First-principles data

CuPbTm in P6_3mc
functional: r2SCAN
remark: 4f levels left out
calculated E_gap: 0.0 eV

CeClCu6O8 in Fm-3m
functional: r2SCAN
magnetization M: 0.1 μB/atom

MgPd12Sc3 in P4/mmm, neutral V_{Pd} defect (site 3 of 5), 32-atom cell, from the pure elements
functional: r2SCAN+D3(BJ)
formation enthalpy: 1.9 eV

GaRhV in P6_3/mmc
functional: r2SCAN
unscreened plasma energy of the conduction electrons: 3.44 eV
smallest principal Drude plasma energy ħω_p: 1.79 eV
energy of the lowest plasmon mode: 14.52 eV
−ε′/ε″ (633 nm): 0.10
solar absorptance α_s (opaque): 39 %
light transmittance τ_v of a 10 nm layer: 17 %

Ba4Ir3O10 in P21/c
functional: r2SCAN
mean vibrational frequency: 286 cm^-1
T_D derived from the average phonon frequency: 548 K
widest gap in the phonon density of states: 38 cm^-1
vibrational zero-point energy: 53.2 meV atom⁻¹
specific heat capacity at constant volume c_V (T = 298 K): 0.272 J/(g K)

cubic potassium hexabromorhenate
functional: r2SCAN+rVV10
magnetization M: 0.0 μB/atom

LaOScTe2 in P4/nmm
functional: MACE-MPA-0 (machine-learned potential)
G_H: 26.64 GPa
aggregate Young's modulus Y (VRH): 67.99 GPa
elastic tensor component C11: 100.8 GPa
elastic tensor component C12: 48.59 GPa
elastic tensor component C13: 28.98 GPa
elastic tensor component C33: 62.06 GPa

Pd3V in Pm-3m
functional: PBEsol
V/N: 14 Å³ per atom
measured: Pd3V (I4/mmm): volume = 14.34 Å³/atom (diffraction)

Bi2FrIn in C2/c
functional: r2SCAN+rVV10
⟨V_Bader⟩(Fr): 42.8 Å3
⟨V_Bader⟩(In): 28.7 Å3
⟨V_Bader⟩(Bi): 44.8 Å3

Ti2VWC4 in P2/m
functional: r2SCAN with the coupling to phonons
electronic specific heat coefficient γ calculated with r2SCAN: 12.58 mJ/(mol K²)

Ca7CuO12Pt2 in C2
functional: optPBE-vdW
maximum site-projected spin moment: 0.531 Bohr magnetons

delafossite AgO2Rh in R-3m
functional: r2SCAN + SOC
remark: The undoped crystal's own electrons and holes change the coefficient by 10 μV/K or more up to 10¹⁸ per cm³ at 600 K and up to 10¹⁹ at 900 K, and the second set's often at heavier doping and lower temperature too. Those values, of which some even have their sign reversed, hang on the gap, and on giving electrons and holes the same relaxation time. r2SCAN usually makes a gap too narrow. HSE06 gives these bands a gap of 2.12 eV
thermoelectric power of the undoped crystal parallel to the a axis at 600 K: -474 μV/K
thermoelectric power of the undoped crystal parallel to the a axis at 900 K: -353 μV/K
Seebeck coefficient along c at zero doping and T = 600 K: -524 μV/K
Seebeck coefficient along c at zero doping and T = 900 K: -357 μV/K